crystal & symmetry & functional & result & experimental value \\
\hline
Zr$_{3}$Rh$_{4}$Cu & Pmmm & DFT-r2SCAN & shear modulus 64.5 GPa; modulus of elasticity 173 GPa; Poisson ratio 0.34; D$_{calc}$ 9.54 g/cm^3; bulk modulus of elasticity 185 GPa; universal anisotropy index A^U 0.25 & - \\
La$_{2}$CoP & Amm2 & DFT-r2SCAN & shear modulus 30.1 GPa; modulus of elasticity 76.6 GPa; Poisson ratio 0.27; D$_{calc}$ 6.31 g/cm^3; bulk modulus of elasticity 54.4 GPa; universal anisotropy index A^U 0.38 & - \\
RbSb & P2$_{1}$/c & r2SCAN+rVV10 & shear modulus 6.6 GPa; modulus of elasticity 17.5 GPa; Poisson ratio 0.32; D$_{calc}$ 4.16 g/cm^3; bulk modulus of elasticity 16.2 GPa; universal anisotropy index A^U 1.7 & RbSb (P212121): density = 4.08 g/cm³ (X-ray) \\
LiMgTi$_{2}$TaC$_{2}$O$_{3}$ & P3m1 & DFT-r2SCAN & shear modulus 84 GPa; modulus of elasticity 217 GPa & - \\
CdSnS$_{2}$ & Pnma & DFT-r2SCAN & shear modulus 18 GPa; modulus of elasticity 46 GPa & - \\
CuMnSe$_{2}$ & I$\bar{4}$2d & DFT-r2SCAN & shear modulus 12 GPa; modulus of elasticity 35 GPa & - \\
Sn$_{4}$SbSe$_{7}$ & Cm & r2SCAN+rVV10 & shear modulus 16.7 GPa; modulus of elasticity 43.0 GPa; Poisson ratio 0.29; D$_{calc}$ 5.90 g/cm^3; bulk modulus of elasticity 31.6 GPa; universal anisotropy index A^U 1.2 & - \\
Y2Fe2Ga2C & C2/m & DFT-r2SCAN & shear modulus 43 GPa & - \\
Ca$_{2}$Rh$_{3}$Au & R$\bar{3}$m & DFT-r2SCAN & shear modulus 53.4 GPa; modulus of elasticity 140 GPa; Poisson ratio 0.31; D$_{calc}$ 8.83 g/cm^3; bulk modulus of elasticity 122 GPa; universal anisotropy index A^U 0.32 & - \\
ScNiAsO & P4/nmm & DFT-r2SCAN & shear modulus 23 GPa; modulus of elasticity 64 GPa & - \\
K3Ni2F7 & I4/mmm & r2SCAN+U & shear modulus 32.0 GPa; modulus of elasticity 82.2 GPa; Poisson ratio 0.29; D$_{calc}$ 3.60 g/cm^3; bulk modulus of elasticity 64.0 GPa; universal anisotropy index A^U 0.57 & - \\
SrTb2Se4 & Pnma & DFT-r2SCAN & shear modulus 28 GPa; modulus of elasticity 72 GPa & - \\
ZrCu$_{4}$Si$_{2}$ & P4$_{2}$/mnm & DFT-r2SCAN & shear modulus 71.0 GPa; modulus of elasticity 185 GPa; Poisson ratio 0.30; D$_{calc}$ 7.10 g/cm^3; bulk modulus of elasticity 157 GPa; universal anisotropy index A^U 0.42 & - \\
AgMgAuHfO4 & Pmma & DFT-r2SCAN & shear modulus 44 GPa; modulus of elasticity 119 GPa & - \\
Ba2Mg5Zn4 & C2/m & DFT-r2SCAN & shear modulus 12.1 GPa; modulus of elasticity 32.0 GPa; Poisson ratio 0.33; D$_{calc}$ 3.68 g/cm^3; bulk modulus of elasticity 29.9 GPa & - \\
rock-salt RbI & Fm-3m & r2SCAN+rVV10 & shear modulus 5.9 GPa; modulus of elasticity 15.4 GPa; Poisson ratio 0.30; D$_{calc}$ 3.62 g/cm^3; bulk modulus of elasticity 12.6 GPa; universal anisotropy index A^U 4.5 & shear modulus = 5.03 GPa, Young's modulus = 13 GPa (polycrystal, 298 K), Poisson's ratio = 0.31 (polycrystal, 298 K), density = 3.55 g/cm³ (cubic, 298 K), bulk modulus = 13.1 GPa (4.2 K) \\
Ni$_{2}$HfGe & P6$_{3}$/mmc & DFT-r2SCAN & shear modulus 91.4 GPa; modulus of elasticity 235 GPa; Poisson ratio 0.29; D$_{calc}$ 10.9 g/cm^3; bulk modulus of elasticity 184 GPa; universal anisotropy index A^U 0.04 & - \\
Ba$_{2}$Ta$_{2}$O$_{7}$ & Imma & DFT-r2SCAN & shear modulus 88 GPa; modulus of elasticity 222 GPa & - \\
Ti$_{4}$CuAg & P4/mmm & DFT-r2SCAN & shear modulus 53.5 GPa; modulus of elasticity 141 GPa; Poisson ratio 0.32; D$_{calc}$ 6.22 g/cm^3; bulk modulus of elasticity 127 GPa; universal anisotropy index A^U 1.6 & - \\
La2TeF4 & R-3m & DFT-r2SCAN & shear modulus 42.3 GPa; modulus of elasticity 110 GPa; Poisson ratio 0.30; D$_{calc}$ 6.31 g/cm^3; bulk modulus of elasticity 90.4 GPa; universal anisotropy index A^U 0.63 & - \\
Eu$_{3}$O$_{4}$Br & Cmcm & DFT-r2SCAN & shear modulus 34.7 GPa; modulus of elasticity 93.0 GPa; Poisson ratio 0.34; D$_{calc}$ 6.79 g/cm^3; bulk modulus of elasticity 97.1 GPa; universal anisotropy index A^U 1.5 & Eu3O4Br (phase not stated): density = 6.799 g/cm³ (orthorhombic) \\
Th$_{4}$CSe$_{3}$ & Cmmm & DFT-r2SCAN & shear modulus 47 GPa; modulus of elasticity 121 GPa & - \\
Cu$_{2}$GeSeS$_{2}$ & Imm2 & r2SCAN+rVV10 & shear modulus 34 GPa; modulus of elasticity 89 GPa & - \\
Mg8RhIn2 & Immm & DFT-r2SCAN & shear modulus 26.4 GPa; modulus of elasticity 67.1 GPa; Poisson ratio 0.27; D$_{calc}$ 3.77 g/cm^3; bulk modulus of elasticity 48.9 GPa; universal anisotropy index A^U 1.2 & - \\